Calculated properties

Crystal, Space group, System, experiment, Functional, Remark, Result
tetragonal Ag2AuSiS4, No. 121, "(001) facet, top layer half a plane of Ag, then 2 S", -, r2SCAN, -, work function φ 5.44 eV
MgPt, Pm-3m, -, "MgPt (P213): formation enthalpy -0.816 eV per atom (at 298 K, by solution calorimetry)", r2SCAN, -, heat of formation -0.88 eV/atom
a-(GeO2)0.6(ZnO)0.4, -, -, -, r²SCAN+rVV10, a learned potential made the glass, density 4.737 g cm⁻³; modulus of elasticity 75.5 GPa; ⟨CN_cation⟩ 4.41; mean bond distance 1.870 Å; energy of formation ΔEf -1.69 eV/atom
SrMg2Ti2O7, Imm2, -, -, r2SCAN, -, cell parameter a 3.960 Å; unit cell dimension b 16.52 Å; c-axis lattice parameter 4.071 Å; density 4.290 g cm⁻³; mean distance to the closest neighbouring atom 1.979 Å; shortest bond length from Mg to its first coordination sphere 2.000 Å
monoclinic Na2H2S, No. 15, -, -, PBEsol, -, Debye characteristic temperature from elastic data 379.3 K
α-Bi2Te3, -, uniaxial [1-100] strain of -3.6%, -, LDA, -, lowest ω_opt(Γ) (< 0 if imaginary) 42.59 1/cm
orthorhombic ScPoBr, No. 59, -, -, r2SCAN, -, electronic band gap at the r2SCAN level without SOC 0.40 eV
orthorhombic KLi2CrH6, No. 58, -, -, r²SCAN shifted to the HSE06 gap, -, "E_onset (direct absorption, α = 1/μm) 4.16 eV; calculated excess of the optical onset over the energy gap 0.22 eV; E_onset (direct absorption, α = 10/μm) 4.57 eV; α_dir(589 nm) 0.00 per μm; theoretical maximum power conversion efficiency of a 0.5 μm thick solar cell from direct absorption 0.0 %"